First-principles data

crystal; space group; case; method; remark; result; experiment
rock-salt MgS; Fm-3m; -; PBEsol; -; volume 17.4 A^3/atom; volume 17.61 Å³/atom (diffraction)
hexagonal close-packed strontium; -; -; PBEsol; -; volume 52.4 A^3/atom; Sr (Fm-3m): volume 56.32 Å³/atom (diffraction)
TlYTe2; R-3m; -; HSE06; -; "theoretical direct gap Eg^dir 1.91 eV; theoretical Eg (with SOC) 0.88 eV"; -
Dy2CCl2; P-3m1, trigonal; -; HSE06; 4f levels left out; theoretical direct gap Eg^dir 1.56 eV; -
Hf2Ni; I4/mcm, tetragonal; -; PBEsol; -; resistivity ρ at 300 K 115.2 uOhm cm; -
Na2CuAs; Cmcm, orthorhombic; -; r²SCAN; -; volume 20.7 A^3/atom; -
LiIr2Ge; Fm-3m, cubic; -; r²SCAN; -; "crystal density 15.10 g/cc; cohesive energy 5.34 eV/atom; DOS at the Fermi level 0.213 per eV per atom"; -
Ga8Te3SeS4; -; sheet; LDA; doubtful; CBM depth below vacuum 4.29 eV; -
Th3RuBe2Al3; P-62m; -; r²SCAN; -; "crystal density 8.24 g/cc; energy above the convex hull of competing phases 64 meV per atom; cohesive energy 5.10 eV/atom; DOS at the Fermi level 0.78 per eV per atom"; -
PtCdBi; F-43m; -; PBEsol; -; resistivity ρ at 300 K 12.0 uOhm cm; -
Li2V2O5(SO4); Cm, monoclinic; spin polarisation off; r²SCAN+U; -; crystal density 2.50 g/cc; -
RbSb2O5F; Cm, monoclinic; -; r²SCAN+rVV10; -; enthalpy of formation -1.84 eV/atom; -